First-principles data

HSE run on rhombohedral zinc hexafluorostannate (ZnSnF6) (R-3) finished: calculated smallest direct gap = 6.40 eV
r2SCAN+rVV10 run on monoclinic InAlSnO5 (C2/m) finished: calculated smallest direct gap = 3.20 eV
r²SCAN run on CoS2 (Pnma) finished: calculated smallest direct gap = 0.44 eV
HSE run on KAuZrTe3 (P21/m) finished: calculated smallest direct gap = 0.53 eV, calculated E_gap with SO coupling = 0.29 eV, calculated minimum direct band gap with spin-orbit coupling = 0.44 eV
HSE run on triclinic C9H16ClCuNO8 (P-1) finished: calculated smallest direct gap = 4.28 eV
HSE run on orthorhombic SrSn2O3 (Pnma) finished: calculated smallest direct gap = 1.82 eV
r2SCAN+rVV10 run on triclinic C12H14Cl4N2Pt (P-1) finished: calculated smallest direct gap = 2.20 eV, calculated E_gap with SO coupling = 1.92 eV
HSE run on monoclinic Ba3Sc2Bi4 (C2/m) finished: calculated smallest direct gap = 0.45 eV, calculated E_gap with SO coupling = 0.11 eV, calculated minimum direct band gap with spin-orbit coupling = 0.31 eV
r2SCANh run on orthorhombic SrCuO2 finished: calculated smallest direct gap = 2.69 eV, calculated E_gap with SO coupling = 2.66 eV, mass per unit volume = 5.37 g/cm^3, decomposition energy ΔE_d (compound minus competing phases) = -12 meV atom⁻¹; vs experiment: optical gap 1.42 eV (roughly, for light polarised along the Cu–O chains, at 300 K, by optical absorption and photoreflectance, on a single crystal), band gap 1.42 eV (single crystal, 300 K, polarized absorption), density 5.32 g/cm³ (single crystal, X-ray density)
HSE run on triclinic HgFeHF6 (P1) finished: calculated smallest direct gap = 4.68 eV, calculated E_gap with SO coupling = 4.38 eV
HSE run on Na3BP2 (P21/c) finished: calculated smallest direct gap = 2.77 eV, calculated E_gap with SO coupling = 2.61 eV
HSE run on orthorhombic yttrium molybdate (Pbcn) finished: calculated smallest direct gap = 5.53 eV, calculated E_gap with SO coupling = 5.47 eV; vs experiment: Y2Mo3O12 (phase not stated): optical gap 4.1 eV (undoped, sol-gel sample, absorbs water, optical absorption)
r2SCAN+U+rVV10 run on monoclinic CrSiF6·4H2O (P21/c) finished: calculated smallest direct gap = 2.68 eV
HSE run on Na2FeAlSi4O12 (C2) finished: calculated smallest direct gap = 4.33 eV
HSE run on rhombohedral Mg2Zr4Pt4Sn5 (R3m) finished: calculated smallest direct gap = 0.46 eV
r²SCAN run on trigonal Na2TeF6 (P-31m) finished: calculated smallest direct gap = 4.52 eV, calculated E_gap with SO coupling = 4.31 eV
HSE run on monoclinic ordered Mg0.2Zn0.8O (Cm) finished: calculated smallest direct gap = 2.95 eV, mass per unit volume = 5.10 g/cm^3, decomposition energy ΔE_d (compound minus competing phases) = 16 meV atom⁻¹; vs experiment: Mg0.2Zn0.8O (alloy, Fm-3m): smallest direct gap 4.73 eV (film, abstract says band gap)
HSE run on monoclinic Mo2O2(PO4)(P2O7) (C2/c) finished: calculated smallest direct gap = 0.27 eV
r2SCAN+U+rVV10 run on NpVI6 (P-31m) finished: calculated smallest direct gap = 1.08 eV
HSE run on orthorhombic NaTlCaCl4 (Imma) finished: calculated smallest direct gap = 5.37 eV, calculated E_gap with SO coupling = 4.91 eV, calculated minimum direct band gap with spin-orbit coupling = 5.05 eV
HSE run on rhombohedral CoGaV3Se8 (R3m) finished: calculated smallest direct gap = 1.36 eV
HSE run on rhombohedral FeV3S6 (R-3) finished: calculated smallest direct gap = 0.11 eV
r²SCAN run on tetragonal Pd2US4 (I41/a) finished: calculated smallest direct gap = 0.63 eV, calculated E_gap with SO coupling = 0.39 eV
HSE run on cubic Ba2TmNbO6 (Fm-3m) (remark: 4f levels left out) finished: calculated smallest direct gap = 4.50 eV
HSE run on monoclinic K2Ni3F8 (C2/m) finished: calculated smallest direct gap = 6.04 eV
HSE run on monoclinic Ca2LaMoO6 (P21/c) finished: calculated smallest direct gap = 1.64 eV
r²SCAN run on hexagonal CsZn4SbO7 (P63mc) finished: calculated smallest direct gap = 1.60 eV, calculated E_gap with SO coupling = 1.58 eV
HSE run on monoclinic CsNp2O7 (P2/m) finished: calculated smallest direct gap = 2.18 eV
HSE run on monoclinic KCaBeCl5 (C2/c) finished: calculated smallest direct gap = 7.10 eV, calculated E_gap with SO coupling = 7.09 eV
HSE run on RbEuZnSe3 (Cmcm) finished: calculated smallest direct gap = 0.78 eV
HSE run on Sr2FeF7 (P21/c) finished: calculated smallest direct gap = 5.44 eV
r2SCAN+rVV10 run on KTl2I3 (Immm) finished: calculated smallest direct gap = 3.02 eV, calculated E_gap with SO coupling = 2.52 eV